EuPdPb (space group Pnma, no. 62); PBE; ρ: 10.17 g/cc; energy above the lowest-energy combination of other phases: -39 meV atom⁻¹; cohesive energy per atom: 3.51 eV per atom; total DOS at the Fermi energy: 0.86 per eV per atom
LiZnBO3 (space group Cc); r²SCAN; average volume per atom: 10 Å3/atom
TlLaOSe (space group P21/m, no. 11); r²SCAN; average volume per atom: 27 Å3/atom
Ca2LuRuO6 (space group Pna21, no. 33); r²SCAN; ρ: 6.03 g/cc; energy above the lowest-energy combination of other phases: 25 meV atom⁻¹; cohesive energy per atom: 5.90 eV per atom
CdBeSSe (space group P3m1, no. 156); PBEsol (remark: doubtful); mean high-frequency relative permittivity: 6.716; mean long-wavelength refractive index: 2.591
LuAgSe2 (space group P-3m1, no. 164), temperature: 300, carriers: holes, doping: 19; r2SCAN's bands with HSE06's correction to the gap (with spin-orbit coupling); bandgap calculated with spin–orbit coupling (SOC): 1.84 eV
LiDyTe2 (space group P2/m, no. 10); HSE06 (remark: 4f levels left out); theoretical E_gap: 1.7 eV
hcp scandium, -1.5% [0001] uniaxial strain; r²SCAN; phonon-limited basal-plane resistivity at 300 K: 75.50 μΩ·cm; ρph(300 K) along c: 31.34 μΩ·cm; electron-phonon coupling strength λ: 0.593; electron mean free path at 300 K: 2.048 nm; vs experiment: unstrained Sc (α, P63/mmc): resistivity = 26.9 μΩ cm (single crystal, along c, 298 K); unstrained Sc (α, hcp (A3), P63/mmc): resistivity = 64.2 μΩ cm (in the basal plane, 298 K)
PbGa2S4 (space group Cccm, no. 66); r²SCAN; average volume per atom: 24 Å3/atom
TiNbO4 (space group Cmmm, no. 65), neutral O vacancy (next to 2 Nb and 1 Ti), relative to the pure elements, supercell of 24 atoms; LDA; defect formation enthalpy ΔHf: 6.2 eV
HfWVC2 (space group R3m); LDA; density of states within about 0.2 eV of the Fermi energy: 0.322 states/eV per atom
TlPb2ScS4 (space group Cmmm); r2SCAN+rVV10; ρ: 6.67 g/cc; energy above the lowest-energy combination of other phases: 27 meV atom⁻¹; cohesive energy per atom: 4.25 eV per atom
aluminium arsenide (AlAs), +3% [001] uniaxial strain; PBEsol; longitudinal sound velocity vl (polycrystalline): 5.757 km/s; aggregate shear-wave velocity VS: 3.272 km/s; θD from elastic constants: 380.0 K; vs experiment: unstrained AlAs (F-43m): longitudinal speed of sound = 5.7 km/s (approximate, derived from GaAs/AlAs superlattice line frequencies with elastic model, along growth axis, Raman folded acoustic phonons); unstrained AlAs (cubic, F-43m): Debye temperature = 417 K (300 K)
NbTiCN (space group P3m1, no. 156); r²SCAN; density of states within about 0.2 eV of the Fermi energy: 0.404 states/eV per atom; average Fermi velocity: 3.459 10⁵ m/s; isotropic shear modulus μ (Hill approximation): 163.3 GPa; E_VRH: 408.9 GPa; C11: 492.8 GPa; C12: 115.8 GPa; vs experiment: NbTiCN (alloy, Fm-3m): Young's modulus = 460 GPa (sound velocity)
Ruddlesden-Popper dibarium stannate, at 4.5 GPa; PBE0@PBE; theoretical direct band gap: 5.838 eV
Sr2CuF6 (space group Cmce, no. 64); HSE06; theoretical E_gap: 5.6 eV